Simulation summary

| formula | symmetry | system | functional | remark | result | experimental value |
|---|---|---|---|---|---|---|
| (10-10) Sc2ZrN3 surface | P-3m1, #164 | thickness t = 11.0 Å | optB88-vdW | - | workfunction 3.53 eV | - |
| Mg2IrZn3 | R-3m, #166 | - | r2SCAN | - | plasma frequency ω_p 4.48 eV; r.m.s. Fermi speed 5.86 ×10⁵ m/s; resistivity–mean free path product (ρλ) 15.4 ×10⁻¹⁶ Ω m²; minimum plasma energy ħω_p 4.36 eV; maximum plasma frequency 4.70 eV; resistivity scaling figure of merit ρλ for the best axis 13.6 ×10⁻¹⁶ Ω m² | - |
| Zr6CI14 | Cmce | - | r2SCAN+rVV10 | - | hull distance 0.0 meV per atom; cohesive energy 4.19 eV atom⁻¹; ρ_calc 5.33 g cm⁻³; formation enthalpy with spin-orbit coupling -1.131 eV atom⁻¹ | - |
| Mn2FeAlO6 | P1, #1 | - | r2SCAN+U | - | zz component of the Fe electric-field-gradient tensor in its principal axis system 3.06 ×10²¹ V/m²; η_Q(Fe) 0.96; zz component of the Al electric-field-gradient tensor in its principal axis system 0.89 ×10²¹ V/m²; η_Q(Al) 0.88; magnitude of e²qQ/h at the Al site 3.16 MHz; maximum aluminum nuclear quadrupole resonance (NQR) frequency 0.853 MHz | - |
| RbCaCO3F | P-6m2, #187 | - | SevenNet-0 (machine-learned potential) | - | frequency of the lowest Γ-point optical mode (negative values denote imaginary frequencies) -71.30 cm⁻¹ | - |
| A15 Mo3Ge | - | dilute P impurity | r2SCAN | it replaces Ge | solution energy at the solubility limit 0.74 eV; ΔV on adding the solute -3.0 Å³ per solute atom | - |
| NaBa3In | Cmcm | - | r2SCAN+rVV10 | - | atomic volume 45.9 Å³/atom | - |
| Ca5AgO6 | C2/m | (131) surface, ending in Ca5AgO6 over Ca5AgO6 | r2SCAN | - | outward displacement of the outermost Ca atoms relative to the slab centre 0.00 Å; outward displacement of the outermost O atoms relative to the slab centre 0.00 Å; outward displacement of the outermost Ag atoms relative to the slab centre 0.02 Å | - |
| chalcostibite CuSbS2 | - | -0.8% axial strain in the [010] direction | MACE-MPA-0 (machine-learned potential) | - | total energy per atom referenced to zero strain 0.246 meV per atom; applied uniaxial stress (σ > 0 for tension) -0.461 GPa | - |
| BN (0001) [P6_3/mmc] covered by V2AlC (0001) [P6_3/mmc], fit 2 | - | - | r2SCAN+rVV10 with HSE06 band edges | this method failed a lab check: a barrier's change between two metals on one substrate | n-type barrier height 2.06 eV; p-type barrier height 3.46 eV | - |
| GdAgSe2 | I4_1md, #109 | - | r2SCAN+rVV10 | - | Ag 4d PDOS per atom integrated over occupied states 9.9; occupied Ag 4d band centre relative to the VBM -3.83 eV; Gd 5d PDOS per atom integrated over occupied states 1.8; Gd 4f PDOS per atom integrated over occupied states 7.1; occupied Gd 4f band centre relative to the VBM -5.63 eV; Se 4p PDOS per atom integrated over occupied states 4.7 | - |
| La4IrZn | F-43m, #216 | - | r2SCAN | - | volume-specific absorption cross-section σ_abs/V of a small sphere in H₂O (400–700 nm) 21 μm²/μm³; volume-specific absorption cross-section σ_abs/V of a small sphere in H₂O (700–1350 nm) 3.6 μm²/μm³ | - |
| Zr6GaBi2 | P-62m, #189 | - | r2SCAN | - | volume-specific absorption cross-section σ_abs/V of a small sphere in H₂O (400–700 nm) 14 μm²/μm³; volume-specific absorption cross-section σ_abs/V of a small sphere in H₂O (700–1350 nm) 4.1 μm²/μm³ | - |
| (001) Sr2SnS3 surface | C2/c, #15 | thickness t = 11.9 Å | r2SCAN | - | calculated min. direct gap 2.178 eV | - |
| amorphous Si0.66B0.19Ge0.15O1.905 | - | - | r2SCAN | a learned potential made the glass | static relative permittivity ε_r 3.74 | - |
| amorphous Ga0.45In0.36Sn0.11Zn0.08O1.515 | - | - | r2SCAN+rVV10 | a learned potential made the glass | electronic contribution to the dielectric constant 4.07; total static dielectric constant 14.3 | - |
| RuBi2O6 | C2/m, #12 | biaxial ε_∥ = +1.6%, (100) plane | SevenNet-0 (machine-learned potential) | - | total energy per atom referenced to zero strain 3.767 meV per atom; direction-averaged in-plane stress σ_ip (positive for tension) 2.650 GPa | - |
| Cu2GeSe3 | Cc, #9 | vanadium on the copper site, position 4a, x/a = 0.01, y/b = 0.25, z/c = 0.5 | r2SCAN with HSE06 band edges | - | number of unpaired electrons (q = +1) 3 | - |
| cubic antiperovskite Mg3NAs | - | - | WC | - | calculated min. direct gap 1.520 eV | - |
| YBiIrO6 | P-31c, #163 | - | r2SCAN | - | zz component of the Y electric-field-gradient tensor in its principal axis system 6.97 ×10²¹ V/m²; η_Q(Y) 0.00; η_Q(Bi) 0.00 | - |
| CdGa2Te4 | P-42m, #111 | - | BLYP | doubtful | average ε_∞ 10.21; n_∞ (orientational average) 3.196 | CdGa2Te4 (I-4): refractive index = 3 (spectroscopic ellipsometry) |
| KHTeO3 | P-1 | - | r2SCAN | - | atomic volume 16.7 Å³/atom | - |
| SrPbCdO2Br2 | Cm, #8 | - | PBEsol | doubtful | harmonic mean of the directional hole effective masses 1.740 mₑ | - |
| TiTaFe2 | P4/mmm | - | r2SCAN | - | site-projected magnetic moment of Ti -0.68 μ_B; site-projected magnetic moment of Ta -0.39 μ_B; site-projected magnetic moment of Fe 1.44 μ_B | - |
| Mg5S4Te | I-4m2, #119 | - | HSE06 | - | calculated bandgap 2.54 eV | - |
| GeNb3C3Sn | Amm2 | - | PBEsol | - | frequency of the lowest Γ-point optical mode (negative values denote imaginary frequencies) 68.81 cm⁻¹ | - |
| Hf2Ti | Pnma, #62 | - | r2SCAN | - | atomic volume 20.7 Å³/atom | - |
| CoSbS3 | Pnma, #62 | antimony-on-sulfur antisite (SbS), 4c site at fractional coordinates (0.5, 0.25, 0.6), growth optimized for forming this defect | r2SCAN with HSE06 band edges | further charges may be stable | energy of formation for net charge -1 with the electron chemical potential at the VBM 2.47 eV | - |
| Ga2Al2Se3S | P3m1, #156 | at a pressure of 1 GPa | PBEsol+D3 | - | atomic volume 22.8 Å³/atom | - |
| MgNiPdF6 | P4_2nm, #102 | - | r2SCAN+U | - | electron effective mass in the ab plane 6.9 mₑ | - |
| K3BrCl2 | P-3m1 | - | r2SCAN+rVV10 | - | electron band mass 0.43 mₑ | - |
| 1T-PdTe2 | - | - | HSE06 | - | lattice parameter along the a axis 4.065 Å; unit-cell edge length c 5.114 Å | a = 4.036, c = 5.13 Å (CdI2 type, polycrystal) |